Calculated properties

r²SCAN+rVV10 run on BaLa2Sb2 (P4/mbm, no. 127) finished: heat of formation = -1.18 eV atom⁻¹
r²SCAN+D3(BJ) run on ScTaS4 (P2/m, no. 10) finished: heat of formation = -1.61 eV atom⁻¹
WC run on Cs4Cu2PSb (Amm2) (remark: doubtful: it includes the strain energy of another functional's geometry) finished: heat of formation = -0.32 eV atom⁻¹
r²SCAN+rVV10 run on Sr2GaSnSe5 (Cmc21, no. 36) finished: heat of formation = -1.37 eV atom⁻¹
r²SCAN+rVV10 run on KSbSeS (C2) finished: heat of formation = -0.83 eV atom⁻¹
MS2 run on Y2CoRh2Ge (C2/m, no. 12) (remark: doubtful: it includes the strain energy of another functional's geometry) finished: heat of formation = -0.71 eV atom⁻¹
DFT-r2SCAN run on ScRhZn2 (Pmmn, no. 59) finished: heat of formation = -0.60 eV atom⁻¹
DFT-PBEsol run on SrRu2Si2 (I4/mmm, no. 139) finished: heat of formation = -0.68 eV atom⁻¹
DFT-r2SCAN run on SrCu2O3 (Cmmm, no. 65) finished: heat of formation = -1.54 eV atom⁻¹
DFT-r2SCAN run on Ni2CuSb (I4/mmm) finished: heat of formation = -0.06 eV atom⁻¹
DFT-r2SCAN run on Cu3SbSe4 (Pmn21, no. 31) finished: heat of formation = -0.22 eV atom⁻¹ [observed: Cu3SbSe4 (I-42m): formation enthalpy -178.6 kJ/mol (powder, 298 K, EMF)]
DFT-r2SCAN run on Pd6B (Fddd, no. 70) finished: heat of formation = -0.20 eV atom⁻¹